Computed values

Q: What does GGA-PBEsol give for the AuPS4(100) surface (No. 82) (16.4 Å film)?
A: The computed energy band gap is 0.19 eV.

Q: What does MACE-MPA-0 (machine-learned potential) give for a Sc_{Al} center (site 3 of 4) in GaAl2N3 (No. 156) (1 in 16)?
A: The substitutional energy is 0.09 eV.

Task: estimate the r²SCANh result for orthorhombic LuFeO3 (Pnma).
Answer: total magnetic moment per atom 0.00 μ_B/atom
Measurements on LuFeO3 (Pnma) find a saturation moment per atom of 0.0108 μB (orthoferrite, in a saturating field, weak ferromagnetic moment of canted antiferromagnet).

Task: estimate the r²SCAN+rVV10 result for NaCl-type HgPo.
Answer: enthalpy of formation 0.01 eV per atom

Task: estimate the HSE result for CaF2 (No. 225).
Answer: computed energy band gap 9.49 eV
Experimentally, CaF2 (Fm-3m) has a band gap of 12.1 eV.

Q: What does HSE give for AcHO (No. 166)?
A: The computed energy band gap is 4.41 eV.

Q: What does GGA-PBE give for Hf2Au (I4/mmm)?
A: The enthalpy of formation is -0.45 eV per atom.

Task: estimate the r²SCAN result for LiTbMgCd4 (No. 119).
Answer: V/N 21.4 Å³/atom

Task: estimate the r²SCAN, from the Fermi surface result for BaPtP (No. 194).
Answer: average plasma frequency ωp 4.65 eV

Task: estimate the r²SCAN result for CsVCl3 (No. 194).
Answer: computed Eg (direct) 2.63 eV

Task: estimate the r²SCAN result for CoO(OH) (Pmn21).
Answer: mass per unit volume 5.60 g cm⁻³, energy relative to competing phases 14 meV/atom and energy of cohesion 4.42 eV per atom
As measured, CoO(OH) (heterogenite, R-3m) has a density of 4.931 g/cm³ (calculated from X-ray cell).

Q: What does GGA-PBEsol give for alpha-Mg?
A: The ρ0λ along c is 8.524 10⁻¹⁶ Ω m².

Q: What does DFT-LDA give for calcite-type ScBO3 (R-3c) (at 4.5 GPa)?
A: The electron effective mass m* is 1.35 m_e.

Task: estimate the r²SCAN+rVV10 result for CsFeTe2 (C2/m).
Answer: V/N 36.4 Å³/atom

Q: What does GGA-PBE give for LaNi3Al5 (No. 99)?
A: The V/N is 16.0 Å³/atom.

Q: What does GGA-PBE give for B1 RbF (at 1 GPa)?
A: The computed energy band gap is 5.91 eV.
Experiment gives RbF (Fm-3m) at ambient pressure a band gap of 10.0 eV (approximate value).

Q: What does PBE+D3 give for MgZnO2 (No. 160) (+1.5% biaxial strain in the (0001) plane)?
A: The strain energy is 3.847 meV/atom and the mean in-plane normal stress in the tension-positive convention is 3.534 GPa.

Q: What does r²SCAN+D4 give for GaAl3Sb4 (No. 121)?
A: The enthalpy of formation is -0.23 eV per atom.

Q: What does PET-MAD-S 1.6 (machine-learned potential) give for PdAg2Cu3Sn2 (No. 6) (-1.6% uniaxial strain along [100])?
A: The strain energy is 0.931 meV/atom and the σ_uniaxial (tensile > 0) is -1.179 GPa.

Task: estimate the r²SCAN result for LaAcNi4P4 (Cmmm).
Answer: V/N 16.7 Å³/atom

Q: What does optB86b-vdW give for Rh4AsTe7 (No. 146)?
A: The total magnetic moment per atom is 0.00 μ_B/atom.

Q: What does a learned potential, on a structure that the potential relaxed and DFT didn't give for Li6NiZn2Si3 (No. 44)?
A: The volume after relaxation with a machine-learning interatomic potential instead of DFT is 12.78 Å³/atom, the MLFF formation energy E_form of the MLFF-optimised structure without DFT re-optimisation is -0.301 eV per atom and the MLIP energy above competing phases (MLIP-relaxed structure, no DFT relaxation) is 17 meV/atom.

Task: estimate the HSE06@PBE result for the ZnSiN2(11-20) surface (No. 156) (7.6 Å film).
Answer: computed energy band gap 2.53 eV

Q: What does MACE-MPA-0 (machine-learned potential) give for YNbO4 (No. 13)?
A: The V/N is 12.7 Å³/atom.
Experimentally, YNbO4 (C2/c) has a volume of 12.36 Å³/atom (diffraction).